Task: estimate the DFT-r2SCAN result for LiAg2IrF6 (R-3).
Answer: E_f -1.8 eV atom⁻¹

Q: What does optB86b-vdW give for CdH₃I₂N (R3m)?
A: The E_f is -0.4 eV atom⁻¹.

Q: What does BSE on r2SCAN give for F₁₁PSi₂ (P3m1)?
A: The P K-edge XLD is 1.828 Mb and the BSE core-exciton binding energy of the first P K-edge peak is 7.2 eV.

Q: What does PBE+D3(BJ) give for Cd2SeTe (P3m1)?
A: The computed energy gap between occupied and unoccupied states is 0.134 eV.

Task: estimate the r2SCAN+rVV10 with independent particles and HSE06's gap result for Ba₂IrNbO₆ (Fm-3m) (gap: HSE06, wavelength: 589, thickness: 500).
Answer: electronic contribution to the relative permittivity at the independent-particle level 5.90

Q: What does r2SCAN+U give for H₂NiO₄Ru (Fdd2)?
A: The D_calc is 5.69 g/cm^3 and the energy relative to competing phases is 9 meV atom⁻¹.

Task: estimate the r2SCAN+rVV10 result for the (111) S₂Sn surface (Fd-3m) (a different cut).
Answer: surface energy 0.5 J/m2

Task: estimate the r2SCAN+rVV10 result for InPS₄ (I-4).
Answer: D_calc 3.15 g/cm^3, energy relative to competing phases 1 meV atom⁻¹ and cohesive energy per atom 3.57 eV atom⁻¹
In experiments on it, the density is 3.177 g/cm³ (tetragonal, calculated from X-ray cell).

Task: estimate the DFT-PBE result for the (331) NiS surface (F-43m) (non-spin-polarized).
Answer: surface energy 0.3 J/m2

Task: estimate the PET-OMat-S (machine-learned potential) result for wurtzite CdS (P63mc).
Answer: V/N 26 Å^3/atom
In the lab, it shows a volume of 25.12 Å³/atom (diffraction).

Q: What does DFT-r2SCAN give for W2Mo2SSe7 (P3m1) (-2.4% biaxial strain in the (0001) plane) (remark: doubtful)?
A: The mh* (harmonic average over directions) is 1.357 m_0.

Q: What does r2SCAN+rVV10 give for Cl₅Nb₃O₅ (P1) (non-spin-polarized)?
A: The V/N is 20 Å^3/atom.

Task: estimate the r2SCAN+rVV10 result for CoCsF₄ (P4/mmm).
Answer: E_f -2.6 eV atom⁻¹

Task: estimate the GLLB-SC result for InB2N3 (Fmm2) (remark: doubtful).
Answer: mh* (harmonic average over directions) 1.102 m_0

Q: What does rev-vdW-DF2 give for (HClO)(Cl2)·H2O (Cm)?
A: The magnetic moment is 0.0 μB/atom.

Q: What does DFT-r2SCAN give for Ca₂HfMnO₆ (Fm-3m)?
A: The highest spin magnetic moment among all atomic sites is 2.780 Bohr magnetons.

Task: estimate the DFT-r2SCAN result for a neutral selenium vacancy (site 3 of 5) in ordered Hg₀.₈Zn₀.₂Se (Cm) (supercell of 30 atoms).
Answer: computed energy gap between occupied and unoccupied states 0.047 eV

Q: What does DFT-r2SCAN give for LaPd₃ (I4/mmm)?
A: The V/N is 19 Å^3/atom.
Experimentally, LaPd3 (Pm-3m) has a volume of 18.98 Å³/atom (diffraction).

Task: estimate the DFT-r2SCAN result for the (010) H₂Ir₉Pt₆Ti₃ surface (C222).
Answer: surface energy 0.8 J/m2

Q: What does r2SCAN+rVV10 give for I₃K (Pnma)?
A: The V/N is 41 Å^3/atom.

Task: estimate the r2SCAN+SOC result for WMoGeSi (Pmm2).
Answer: V/N 15 Å^3/atom

Q: What does PET-OMAD-S (machine-learned potential) give for ordered Ge₀.₁₂₅Si₀.₈₇₅ (P-4m2)?
A: The incompressibility is 85 GPa.

Q: What does DFT-PBEsol give for CaHfNbO₆Rb (F-43m) (constrained to the KCaHfNbO₆ lattice)?
A: The computed lowest direct bandgap is 2.518 eV.

Q: What does DFT-PBEsol give for B2 ScCu (Pm-3m)?
A: The electrical resistivity at 300 K is 22 μΩ cm.

Task: estimate the PBEsol+D3(BJ) result for Al2NP (P3m1).
Answer: elastic stiffness constant C44 45.99 GPa, VRH Poisson's ratio 0.301, calculated Vickers hardness (empirical relation) 8.119 GPa, vL (polycrystal) 8.238 km/s, aggregate shear-wave velocity VS 4.398 km/s and Debye temperature ΘD from the average sound velocity 596.1 K

Task: estimate the isotropic Eliashberg theory in r2SCAN result for Hf2IrSi2 (P4/mbm).
Answer: Tc obtained from the isotropic Eliashberg equations with the r²SCAN functional 0.0 K

Q: What does PBEsol, quasi-harmonic to first order give for In₄Pt₂Y₅ (Pbam)?
A: The average linear thermal expansion coefficient at 300 K (PBEsol) is 11.9 ppm/K, the average linear thermal expansion coefficient from 300 to 1000 K calculated with PBEsol is 12.2 ppm/K and the PBEsol Grüneisen parameter γ at 300 K is 1.58.

Task: estimate the PET-OMAD-S (machine-learned potential) result for CdSe₂Sn (R-3m).
Answer: arithmetic mean of the Voigt and Reuss shear moduli 22.77 GPa, modulus of elasticity (Hill average) 60.57 GPa, elastic stiffness constant C11 90.07 GPa, elastic stiffness constant C12 43.23 GPa, elastic stiffness constant C13 47.90 GPa and elastic stiffness constant C33 77.62 GPa

Q: What does MACE-MPA-0 (machine-learned potential) give for ordered Hf₀.₅Ti₀.₅N (P4/nmm) ((2+2) SL)?
A: The V/N is 11 Å^3/atom.

Task: estimate the DFT-r2SCAN result for ordered Cs₀.₅Li₀.₅Br (I-42d).
Answer: V/N 34 Å^3/atom

Q: What does r2SCAN, of the electrons alone, at long wavelengths give for Li₃MgN₃Zr (R3m)?
A: The n is 2.458 and the birefringence Δn is 0.327.

Q: What does DFT (LDA) give for ordered Mg₀.₅Zn₀.₅O (P-6m2) (-2% (0001) biaxial strain)?
A: The strain energy per atom is 7.842 meV atom⁻¹ and the ⟨σ∥⟩ (tension positive) is -6.089 GPa.